{"compound": "YSi2", "space_group": "P6/mmm", "method": "PBEsol", "volume [Å³ per atom]": 19, "measured": "volume = 17.53 Å³/atom (diffraction)"}
{"compound": "hexagonal GeSi", "space_group": "P-6m2", "system": "(0001) in-plane biaxial strain of +2.4%", "method": "MACE-MPA-0 (machine-learned potential)", "volume [Å³ per atom]": 23}
{"compound": "tetragonal RhZn2 intermetallic", "space_group": "P4/mmm", "method": "r2SCAN", "volume [Å³ per atom]": 16}
{"compound": "w-BN", "space_group": "P63mc", "method": "WC", "volume [Å³ per atom]": 6, "measured": "BN (F-43m): volume = 5.91 Å³/atom (diffraction)"}
{"compound": "RbXeBr3", "space_group": "P213", "method": "r²SCAN+rVV10", "volume [Å³ per atom]": 42}
{"compound": "orthorhombic BrCsCu2I2", "space_group": "Cmcm", "method": "r²SCAN+rVV10", "volume [Å³ per atom]": 33}
{"compound": "CsCl-type InY", "method": "PBEsol", "volume [Å³ per atom]": 25, "measured": "volume = 27.65 Å³/atom (diffraction)"}
{"compound": "CaSeBr", "space_group": "P21/c", "method": "vdW-DF-cx", "volume [Å³ per atom]": 25}